Computed values

In the lab, Si (Fd-3m) shows a volume of 20.02 Å³/atom (298 K, diffraction). MS2 predicts that diamond cubic Si (space group Fd-3m) has a volume per atom of 20.1 Å^3/atom.

r²SCAN gives potassium rhodium protactinium sulfide (KRhPaS₃) (space group #63) a volume per atom of 23.1 Å^3/atom.

SCAN gives indium germanide (In₂Ge) (space group #225) a volume per atom of 26.1 Å^3/atom.

r²SCAN gives ScCu₉Sn₂ intermetallic (space group #166) a volume per atom of 14.2 Å^3/atom.

r²SCAN+D3(BJ)-ATM+SOC predicts that TaW₂Mo intermetallic (space group #71) (under an applied pressure of 8 GPa) has a volume per atom of 15.7 Å^3/atom.

r²SCAN+rVV10 predicts that IBrCl2 (space group P-1) has a volume per atom of 31.1 Å^3/atom.

HSE06 gives CaScAu2Ga2 (space group P-3m1) (at 4 GPa) a volume per atom of 19.4 Å^3/atom.

r²SCAN+U gives bismuth cobalt manganese oxide (Bi₂CoMnO₆) (space group #15) a volume per atom of 11.9 Å^3/atom.

Experimentally, C17H10FN3O2 (P-1) at ambient pressure has a volume of 10.26 Å³/atom (293 K, diffraction). rVV10 gives C17H10FN3O2 (space group P-1) (at 1.5 GPa) a volume per atom of 8.9 Å^3/atom.

r²SCAN predicts that Cr₃PtAu₄ intermetallic (space group #10) (uniaxially strained by -1.2% along [100]) has a volume per atom of 16.2 Å^3/atom.

r²SCAN gives Cd5S3Se2 (space group I-4m2) a volume per atom of 26.7 Å^3/atom.

r²SCAN+rVV10 predicts that copper magnesium indium selenide (CuMg₂InSe₄) (space group #8) has a volume per atom of 25.1 Å^3/atom.

PBEsol gives Bi2STeH2 (space group P-3m1) a volume per atom of 18.6 Å^3/atom.

In experiments on unstrained TiO2 (I41/amd), the volume is 11.36 Å³/atom (diffraction). GFN1-xTB (tight binding) gives anatase TiO2 (space group I41/amd) (+1.6% biaxial strain in the (001) plane) a volume per atom of 10.3 Å^3/atom.

PET-OMat-S+D3(BJ) (machine-learned potential) predicts that sodium hexafluorostannate(IV) (space group #162) has a volume per atom of 13.9 Å^3/atom.

r²SCAN gives hafnium titanium nitride (HfTi₄N) (space group #15) a volume per atom of 15.8 Å^3/atom.

r²SCAN+rVV10 gives cobalt copper aluminum oxide (CoCuAl₄O₈) (space group #216) a volume per atom of 9.4 Å^3/atom.

HISS predicts that InB₂P₂Sb (space group #156) has a volume per atom of 17.9 Å^3/atom.

Measurements on Bi2Se2Te (R-3m) at ambient pressure find a volume of 29.43 Å³/atom (diffraction). PET-MAD-S 1.6+D3(BJ) (machine-learned potential) gives tetradymite-type Bi₂Se₂Te (under an applied pressure of 6 GPa) a volume per atom of 27.3 Å^3/atom.

r²SCAN gives Cs₄I₂O₉ (space group #194) a volume per atom of 21.0 Å^3/atom.

r²SCAN predicts that strontium calcium manganese sulfide (SrCaMnS₃) (space group #63) has a volume per atom of 23.8 Å^3/atom.

LDA gives 1T-silicon ditelluride (-1.2% biaxial strain parallel to (0001)) a volume per atom of 25.4 Å^3/atom.

SevenNet-0 (machine-learned potential) gives Be₇CdS₅Se₃ (space group #156) (+1.5% biaxial strain parallel to (0001)) a volume per atom of 17.1 Å^3/atom.

r²SCAN predicts that aluminum fluoride (Al₂F₇) (space group #160) has a volume per atom of 12.5 Å^3/atom.

r²SCAN+rVV10 gives NbCoCu4 (space group F-43m) (-1.5% biaxial strain in the (001) plane) a volume per atom of 11.9 Å^3/atom.

r²SCAN gives lutetium bismuth oxide (LuBiO₃) (space group #15) a volume per atom of 15.5 Å^3/atom.

r²SCAN gives MgPd₂Al₅ intermetallic (space group #71) a volume per atom of 17.1 Å^3/atom.

r²SCAN+rVV10 gives Ba₄Pd₂Bi₅ intermetallic (space group #10) a volume per atom of 34.4 Å^3/atom.

r²SCAN gives CdSb2 (space group I4122) a volume per atom of 32.2 Å^3/atom.

r²SCAN+rVV10 predicts that Ba5In2As6 (space group Pbam) has a volume per atom of 32.1 Å^3/atom.

r²SCAN gives La₄SiN₂ (space group #63) a volume per atom of 23.1 Å^3/atom.

r²SCAN gives Cu₃BS₄ (space group #121) a volume per atom of 15.7 Å^3/atom.